tetragonal ordered Ge0.75Si0.25 [P-4m2, tetragonal], biaxial ε∥ = -1.5%, (001) plane by PBE0 -> calculated band gap 1.44 eV
cubic InNi4Tm (100) surface [F-43m, cubic] by RPBE -> adsorption energy of H by RPBE -0.49 eV, adsorption energy of CH3 by RPBE 0.60 eV, adsorption energy of H less that of CH3 by RPBE -1.09 eV
tetragonal Cr2BaAs2 [I4/mmm, tetragonal] by r²SCAN+rVV10 -> largest atomic moment 3.14 μB, magnetisation 0.00 T, size of the spin polarisation at Fermi level 0.0 %, lead of parallel spins over the best other order -218 meV per magnetic atom; vs experimental value: ordered moment 1.88 μB (for Cr, at 2 K, by neutron diffraction, on a powder)
tetragonal LiAsH2 [P-421m, tetragonal] by r²SCAN -> density 2.29 g/cm³, energy above competing phases 127 meV/atom, cohesive energy 2.44 eV/atom
trigonal Al2LaGe2 [P-3m1, trigonal], -2% [0001] uniaxial strain by PBEsol -> resistivity times mean free path, ρλ (along c) 68.50 10⁻¹⁶ Ω m², energy relative to the unstrained cell 2.259 meV/atom, uniaxial stress, positive in tension -1.782 GPa
rhombohedral CrInO3 [R-3, rhombohedral] by r²SCAN+U+rVV10 -> density 6.41 g/cm³, energy above competing phases 40 meV/atom
trigonal ordered InSe0.5S0.5 [P-3m1, trigonal], 2D form, thickness of 3 layers by PBE+D3(BJ) -> cleavage energy 0.31 J/m2
trigonal ScCaGeH [P3m1, trigonal], at the lattice parameters of CaGaGeH by PBEsol -> mean distance to the nearest neighbour 2.226 Å, mean distance from the Sc site to its first shell of neighbours 2.038 Å
orthorhombic CuYPbTe2Se [Cmcm, orthorhombic] by r²SCAN -> density 7.05 g/cm³, cohesive energy 3.95 eV/atom
tetragonal NbTaN [P4/nmm, tetragonal] by PET-OMat-S (machine-learned potential) -> lowest optical phonon at the zone centre (negative if imaginary) 87.88 cm⁻¹
Al3O4F [P-3] by HSE06 -> calculated band gap 8.26 eV
hexagonal ZnLiSi [P-6m2, hexagonal] by r²SCAN+rVV10 -> net magnetic moment 0.00 μB/atom